Simulation summary

When the molybdenum fluoride MoF3 in #221 is calculated with r²SCAN+U, the transport spin polarization for the optimal current direction is 0.0 %, the maximum altermagnetic splitting ΔE_max is 0.00 eV and the average AM spin splitting is 0.000 eV. We ran HSE06 on Zn2P2S6 in #5 and found that its calculated VBM–CBM gap is 3.46 eV. In the lab, Zn2P2S6 (C2/m) shows a band gap of 3.5 eV. When Al5B2P7 in #8 is calculated with HSE06@PBE, the calculated largest energy gap near the Fermi level is 1.697 eV and the calculated energy gap between occupied and unoccupied states is 1.697 eV. We ran HSE06 on romarchite (SnO) and found that its calculated VBM–CBM gap is 0.44 eV. As measured, it has a band gap of 0.7 eV. We ran G0W0 with spin-orbit coupling on TeSeO4 in Cmc21 and found that its calculated VBM–CBM gap is 4.67 eV. When CuIr intermetallic in #164 is calculated with SevenNet-0 (machine-learned potential), the lowest optical-branch frequency at the BZ center (negative for an imaginary mode) is 53.83 1/cm. We ran optB86b-vdW on the copper cadmium iodide CuCdI3 in #156 and found that its density is 5.79 g/cm³. When ZrTe2Se in #11 is calculated with r²SCAN+D4, the ΔH_f is -0.97 eV atom⁻¹. When the rubidium copper fluoride RbCuF4 in #63 is calculated with r²SCAN+rVV10, the calculated smallest direct band-gap energy E_g,dir is 1.32 eV. We ran r2SCAN on spinel ZnCr2S4 in #227 and found that its cell volume per atom is 17.9 Å³/atom. Experimentally, it has a volume of 17.78 Å³/atom (diffraction). When Na3Sc(BO3)2 in #2 is calculated with r2SCAN, the density is 2.90 g/cm³, the energy above the convex hull of competing phases is 7 meV atom⁻¹ and the crystal binding energy relative to isolated atoms is 5.73 eV atom⁻¹. We ran r2SCAN on the rubidium tantalum copper phosphide Rb5TaCu2P4 in #2 (temperature: 300) and found that its lattice contribution to the thermal conductivity at room temperature, maximized over direction (Boltzmann equation, r2SCAN functional) is 0.75 W m⁻¹ K⁻¹, its lattice contribution to the thermal conductivity at room temperature (directional average, single isotope per element, r2SCAN + BTE) is 0.56 W m⁻¹ K⁻¹, its four-phonon contribution to the total scattering rate of heat-carrying phonons at room temperature (BTE, r2SCAN) is 9 % and its phonon MFP at 50% of cumulative κ_L at room temperature from the Boltzmann transport equation with r2SCAN is 13.6 nm. We ran PET-OMat-S (machine-learned potential) on the hafnium titanium germanide HfTiGe in #160 and found that its lowest optical-branch frequency at the BZ center (negative for an imaginary mode) is 153.5 1/cm. We ran DD-r²SCANH with spin-orbit coupling on Te2SO7 in Pmn21 and found that its calculated VBM–CBM gap is 5.91 eV. When SnGe4Pb in #119 is calculated with PET-OMAD-S (machine-learned potential), the lowest optical-branch frequency at the BZ center (negative for an imaginary mode) is 35.71 1/cm. We ran r2SCAN on the potassium iridium fluoride KIrF6 in #84 and found that its maximum local magnetic moment is 0.91 μ_B, its saturation magnetisation μ_0M_s is 0.00 T and its ferromagnetic stabilization energy relative to the lowest competing magnetic order is -4 meV per magnetic atom. We ran a model fitted to full electron-phonon transport (PBEsol, on bands fitted to HSE06's) on the zinc beryllium sulfide ZnBe2S3 in #31 (carriers: holes) and found that its maximum p-type power factor (direction-averaged, from a model fitted to full matrix elements) is 8.8 μW/(cm K²). When the barium cobalt oxide BaCoO3 in #166 is calculated with r2SCAN, the ΔH_f is -1.99 eV atom⁻¹. When LiScAl2 intermetallic in #216 is calculated with r2SCAN, the density is 2.60 g/cm³, the crystal binding energy relative to isolated atoms is 3.40 eV atom⁻¹ and the DOS at E_F is 0.314 per eV per atom. We ran r2SCAN on Zn2SiS4 in #26 and found that its density is 3.29 g/cm³, its energy above the convex hull of competing phases is 9 meV atom⁻¹ and its crystal binding energy relative to isolated atoms is 3.65 eV atom⁻¹. When K2NaBP2 in #72 is calculated with r2SCAN, the ε(0) is 11.1. We ran r2SCAN on the tantalum vanadium oxide TaVO4 in #65 and found that its saturation magnetisation μ_0M_s is 0.00 T. We ran PBEsol on Al2Ga2N2PAs in #6 (superlattice period 1 + 1) and found that its electronic density of states near the Fermi level (within about 0.4 eV) is 0.109 states/eV per atom. We ran HSE06 on WSeS in P-3m1 and found that its calculated smallest direct band-gap energy E_g,dir is 2.14 eV. Measurements on WSeS (alloy, P63/mmc) find an optical gap of 1.77 eV (1 layer, micro-photoluminescence peak).